inverse perovskite Nd3InN was studied in DFT-r2SCAN, where its atomic volume equals 25.4 Å³ per atom. Measurements on it find a volume of 24.70 Å³/atom (diffraction).